{"formula": "Be₃P₂", "sg": "P4₂/nmc, No. 137", "case": "at 600 K", "xc": "r²SCAN", "frequency below which heat is carried (50%) [cm-1]": 111, "frequency below which heat is carried (90%) [cm-1]": 219}
{"formula": "In₃GeO₆", "sg": "R-3, No. 148", "xc": "r2SCAN with the coupling to phonons", "Sommerfeld coefficient γ in r2SCAN [mJ/(mol K²)]": 2.79}
{"formula": "HfIrAl", "sg": "Cmcm, No. 63", "xc": "r²SCAN", "states at Fermi level with spin-orbit coupling [per eV per atom]": 0.40, "cohesive energy with spin-orbit coupling [eV/atom]": 6.34}
{"formula": "TaN(10-10) [P-62m] grown on B(10-11) [R-3m]", "xc": "r2SCAN+rVV10", "shortest distance across [Å]": 1.53, "interface dipole [eV]": -0.88}
{"formula": "Mn₅Sn₇(100) slab", "sg": "I4mm, No. 107", "case": "terminated by a half layer of Mn, with a half layer of Sn and Mn₃Sn₃ beneath", "xc": "r²SCAN", "work function [eV]": 4.3}
{"formula": "Cu₇Al₃(110) slab", "sg": "C2/m, No. 12", "case": "3.6 Å film", "xc": "PET-OMat-S (machine-learned potential)", "remark": "doubtful: the cells may differ in a second way, such as a distortion that only some of them made, so their differences needn't come from the stated change", "surface energy [J/m²]": 1.5}
{"formula": "Rb₂ThAg₂Se₄", "sg": "C2/m, No. 12", "case": "neutral antisite Se on the Ag sublattice, 27-atom cell", "xc": "r²SCAN", "mean outward shift of the defect site's first shell of neighbours [Å]": 0.166, "largest shift of a host atom [Å]": 1.091}
{"formula": "Sc₃Ga₅O₁₂", "sg": "Ia-3d, No. 230", "case": "Mn incorporated on the Sc sublattice", "xc": "r2SCAN with HSE06 band edges", "remark": "further charges may be stable", "zero phonon line (electron capture at charge 0) [eV]": 3.15, "relaxation energy (electron capture at charge 0) [eV]": 1.44, "mean phonon energy (electron capture at charge 0) [meV]": 55, "lower bound on the Huang Rhys factor (electron capture at charge 0)": 26.0, "emission peak if radiative (electron capture at charge 0) [eV]": 1.71}
{"formula": "RbNiAsCl6", "sg": "P312", "xc": "r2SCAN+U+rVV10", "electron mass (in the ab plane) [m_e]": 23, "electron mass (along c) [m_e]": 24}
{"formula": "Cu₃AsS₄", "sg": "I-42m, No. 121", "case": "hole carriers", "xc": "r2SCAN with spin–orbit coupling", "remark": "The undoped crystal's own electrons and holes change the coefficient by 10 μV/K or more up to 10²⁰ per cm³ at 300 K, up to 10²⁰ at 600 K and up to 10²¹ at 900 K, and the second set's often at heavier doping and lower temperature too. Those values hang on the overlap, and on giving electrons and holes the same relaxation time. r2SCAN can close a real gap. HSE06 gives these bands a gap of 0.72 eV", "highest power factor over relaxation time (300 K) [×10¹⁰ W/(m K² s)]": 21, "highest power factor over relaxation time (600 K) [×10¹⁰ W/(m K² s)]": 52, "highest power factor over relaxation time (900 K) [×10¹⁰ W/(m K² s)]": 77}
{"formula": "LiSn₂N₃", "sg": "Cmc2₁, No. 36", "xc": "r²SCAN", "density [g/cm³]": 5.62, "energy above competing phases [meV/atom]": 37, "cohesive energy [eV/atom]": 3.85}
{"formula": "RbGaS2", "sg": "C2/c", "xc": "r2SCAN+rVV10", "rms displacement at 298 K (Rb, a) [Å]": 0.154, "rms displacement at 298 K (Rb, b) [Å]": 0.154, "rms displacement at 298 K (Rb, c) [Å]": 0.129, "rms displacement at 298 K (Ga, a) [Å]": 0.102, "rms displacement at 298 K (Ga, b) [Å]": 0.102, "rms displacement at 298 K (Ga, c) [Å]": 0.108}
{"formula": "Ca₂LaFe₃O₈", "sg": "Pmc2₁, No. 26", "xc": "r2SCAN+U", "volume [Å³ per atom]": 12}
{"formula": "CsAgNiCl6", "sg": "P312", "xc": "r2SCAN+U+rVV10", "volume [Å³ per atom]": 30}
{"formula": "Mg₂HgS₃", "sg": "Cmc2₁, No. 36", "xc": "r²SCAN", "volume [Å³ per atom]": 24}
{"formula": "Sr₆ZnIn₃", "sg": "P2₁/m, No. 11", "xc": "r²SCAN", "resistivity times mean free path along worst axis [×10⁻¹⁶ Ω m²]": 124}
{"formula": "Gd₂PdAs₂", "sg": "P6₃/mmc, No. 194", "xc": "r²SCAN", "formation energy [eV per atom]": -1.5}
{"formula": "elpasolite K₂NaCrF₆", "xc": "r2SCAN+U", "field gradient Vzz (K) [×10²¹ V/m²]": 0.00, "field gradient Vzz (Na) [×10²¹ V/m²]": 0.00, "field gradient Vzz (Cr) [×10²¹ V/m²]": 0.00, "field gradient Vzz (F) [×10²¹ V/m²]": 7.27, "field gradient's asymmetry (F)": 0.00}
{"formula": "BaLaTe₂", "sg": "R-3m, No. 166", "case": "-1% biaxial strain in the (0001) plane", "xc": "r2SCAN+D3(BJ)", "density of states within about 0.2 eV of the Fermi level [states/eV per atom]": 0.492, "mean Fermi velocity [10⁵ m/s]": 5.379, "energy relative to the unstrained cell [meV/atom]": 1.336, "mean in-plane stress, positive in tension [GPa]": -0.573}
{"formula": "Pb₂Cu(OH)₂Br₃", "sg": "I4₁/acd, No. 142", "xc": "r2SCAN+rVV10", "electrons per atom (filled shells, O 2p)": 4.9, "band centre from the valence band top (filled shells, O 2p) [eV]": -4.91, "electrons per atom (filled shells, H 1s)": 0.3, "band centre from the valence band top (filled shells, H 1s) [eV]": -7.18, "electrons per atom (filled shells, Br 4p)": 5.5, "band centre from the valence band top (filled shells, Br 4p) [eV]": -3.24}
{"formula": "Zn₂GeCl₆", "sg": "Pna2₁, No. 33", "xc": "HSE06", "calculated band gap [eV]": 5.2}
{"formula": "BaSrPdAu", "sg": "Amm2, No. 38", "xc": "r²SCAN", "interband ε2 (0.5 eV)": 19, "interband ε2 (0.75 eV)": 22, "interband ε2 (1 eV)": 13, "interband ε2 (1.25 eV)": 12, "interband ε2 (1.5 eV)": 18, "interband ε2 (2 eV)": 10}
{"formula": "BiCuPdSe3", "sg": "P212121", "case": "Cu on Pd's site", "xc": "r2SCAN with HSE06 band edges", "remark": "further charges may be stable", "unpaired electrons (charge 0)": 1, "unpaired electrons (charge -1)": 0.00}
{"formula": "sulvanite Cu₃NbTe₄", "xc": "r2SCAN+rVV10", "magnetic moment [μB per atom]": 0.0}
{"formula": "YSc₂Mg₂(100) slab", "sg": "Cmcm, No. 63", "xc": "PBEsol", "work function [eV]": 3.2}
{"formula": "C₇H₆Cl₂N₂S", "sg": "P-1, No. 2", "xc": "r2SCAN+rVV10", "mean Bader basin volume (C) [Å³]": 9.6, "mean Bader basin volume (H) [Å³]": 4.6, "mean Bader basin volume (N) [Å³]": 14.9, "mean Bader basin volume (S) [Å³]": 31.4, "mean Bader basin volume (Cl) [Å³]": 28.2}
{"formula": "Ni₅In", "sg": "Cmmm, No. 65", "case": "spins ferromagnetic", "xc": "r²SCAN", "density of states within about 0.4 eV of the Fermi level [states/eV per atom]": 0.986, "spin polarisation near the Fermi level [%]": -60.01, "largest spin moment on one atom [μB]": 0.579}
{"formula": "ScZrAu₂", "sg": "P4/mmm, No. 123", "xc": "r²SCAN", "states at the Fermi level per eV per atom of its element (Sc 3d)": 1.11, "states at the Fermi level per eV per atom of its element (Zr 4d)": 1.62, "states at the Fermi level per eV per atom of its element (Au 5d)": 0.14}
{"formula": "Zr₂Mn", "sg": "I4/mmm, No. 139", "xc": "MACE-MPA-0 (machine-learned potential)", "elastic constant C44 [GPa]": 27.67, "Poisson's ratio (Hill average)": 0.364, "longitudinal speed of sound in a polycrystal [km/s]": 4.352, "transverse speed of sound in a polycrystal [km/s]": 2.014, "elastic Debye temperature [K]": 254.9}
{"formula": "Cd2Zn3S4Te", "sg": "R3m", "case": "on the lattice of Mg2Zn3S4Te", "xc": "r²SCAN", "remark": "doubtful: the gap is so narrow that the bands may be crossed or inverted", "calculated smallest direct gap [eV]": 0.108}
{"formula": "ScRhAu₂", "sg": "P4/mmm, No. 123", "xc": "BEEF-vdW", "formation energy [eV per atom]": -0.6}
{"formula": "huanzalaite (MgWO₄)", "case": "+1.12% shear strain between [100] and [010]", "lab value": "unstrained MgWO4 (P2/c): highest zone-centre phonon = 917 cm⁻¹ (Raman spectroscopy)", "xc": "PBEsol", "remark": "without LO-TO splitting", "highest zone-center phonon [cm⁻¹]": 902}